{"formula": "MgZn2TeO6", "sg": "C2/c", "xc": "DFT (r2SCAN)", "square root of the a-axis mean-square displacement of Mg at 298 K [Å]": 0.090, "rms displacement u_rms of Mg along [010] at T = 298 K [Å]": 0.074, "u_rms of Mg along c at 298 K [Å]": 0.092, "square root of the a-axis mean-square displacement of Zn at 298 K [Å]": 0.085, "rms displacement u_rms of Zn along [010] at T = 298 K [Å]": 0.089, "u_rms of Zn along c at 298 K [Å]": 0.107}
{"formula": "RuCo₂Ni₂", "sg": "R3̄m", "case": "(0001) in-plane biaxial strain of +1.6%, no out-of-plane cell relaxation", "xc": "DFT (r2SCAN)", "average DOS within approximately ±0.2 eV of the Fermi level [states/eV per atom]": 1.107, "spin polarization near the Fermi level [%]": -37.29, "highest spin moment of any atom [Bohr magnetons]": 1.978, "total energy per atom referenced to zero strain [meV per atom]": 10.28, "avg. in-plane stress (+ = tension) [GPa]": 8.538}
{"formula": "Rb2LiVS4", "sg": "Fddd", "xc": "r²SCAN+rVV10 and r²SCAN", "Froehlich coupling parameter of the electron polaron": 3.95, "electron polaron binding energy [meV]": 88, "polaron mass for electrons [m₀]": 4.4, "average LO phonon energy [meV]": 21}
{"formula": "Fe6CoSi", "sg": "R3m", "xc": "DFT (r2SCAN)", "shear modulus [GPa]": 83, "elastic modulus [GPa]": 216}
{"formula": "Cu₃In₃SiSe₈", "sg": "P4̄", "xc": "r²SCAN+rVV10", "shear modulus [GPa]": 22.6, "elastic modulus [GPa]": 59.5, "Poisson's ratio (μ)": 0.32, "mass density [g/cm³]": 5.44, "bulk modulus (K) [GPa]": 53.7, "universal anisotropy": 0.94}
{"formula": "Ca₄SnBiH", "sg": "Cmcm", "xc": "r²SCAN+rVV10", "Vzz(H) [×10²¹ V/m²]": -0.28, "EFG asymmetry parameter η at the H site": 0.05, "size of the H NMR quadrupolar coupling CQ [MHz]": 0.019, "highest pure quadrupole resonance frequency of hydrogen [MHz]": 0.015}
{"formula": "L12 Fe₃Ga", "sg": "Pm3̄m", "case": "+1.5% [001]/[110] shear strain", "xc": "vdW-DF-cx", "average DOS within approximately ±0.2 eV of the Fermi level [states/eV per atom]": 0.568, "Fermi velocity averaged over the Fermi surface [10⁵ m/s]": 2.666, "spin polarization near the Fermi level [%]": -5.83, "highest spin moment of any atom [Bohr magnetons]": 2.305, "total energy per atom referenced to zero strain [meV per atom]": 1.073, "shear stress [GPa]": 1.976, "experimental value": "unstrained Fe3Ga (Fm-3m): ordered moment = 1.7 μB (for Fe)"}
{"formula": "HfZrTiRh", "sg": "Imm2", "xc": "DFT (r2SCAN)", "plasma energy [eV]": 2.82, "root mean square (RMS) electron velocity on the Fermi surface [×10⁵ m/s]": 2.79, "interconnect figure of merit ρλ [×10⁻¹⁶ Ω m²]": 19.2, "min. plasma freq. [eV]": 2.25, "maximum plasma frequency [eV]": 3.28, "best-axis ρλ [×10⁻¹⁶ Ω m²]": 15.1}
{"formula": "zinc nitride fluoride", "sg": "Pna2₁", "xc": "DFT (r2SCAN)", "C44 [GPa]": 24.7, "C55 [GPa]": 26.3, "C66 [GPa]": 17.1}
{"formula": "Sc₄Co₂Ru", "sg": "R3̄m", "xc": "DFT (r2SCAN)", "Vzz(Co) [×10²¹ V/m²]": -0.26, "EFG asymmetry parameter η at the Co site": 0.00, "size of the Co NMR quadrupolar coupling CQ [MHz]": 2.69, "highest pure quadrupole resonance frequency of cobalt [MHz]": 0.575, "Vzz(Ru) [×10²¹ V/m²]": 2.42, "EFG asymmetry parameter η at the Ru site": 0.00}
{"formula": "PtAg₃", "sg": "Pm3̄m", "xc": "hybrid DFT (HSE06)", "theoretical energy gap [eV]": 0.00}
{"formula": "Rb₂SrMnI₆", "sg": "R3̄", "xc": "r²SCAN+U+rVV10", "hull distance [meV per atom]": 43, "mass density [g/cm³]": 4.17, "DFT+SOC formation energy [eV per atom]": -1.477}
{"formula": "NbPtCu", "sg": "P6̄m2", "xc": "DFT (r2SCAN)", "C11 [GPa]": 363, "C12 [GPa]": 216, "C13 [GPa]": 106, "C33 [GPa]": 437, "C44 [GPa]": 49.4}
{"formula": "SrHf4Te8", "sg": "C2/m", "xc": "r²SCAN+rVV10", "maximum ρλ over the transport axes [×10⁻¹⁶ Ω m²]": 994}
{"formula": "Ba₃ZrTiRuO₉", "sg": "Amm2", "xc": "hybrid DFT (HSE06)", "net magnetization [μB/atom]": 0.13}
{"formula": "Lu3CuO6", "sg": "P-1", "xc": "DFT (r2SCAN)", "softest optical mode frequency at q = 0 (negative if unstable) [1/cm]": 82.57}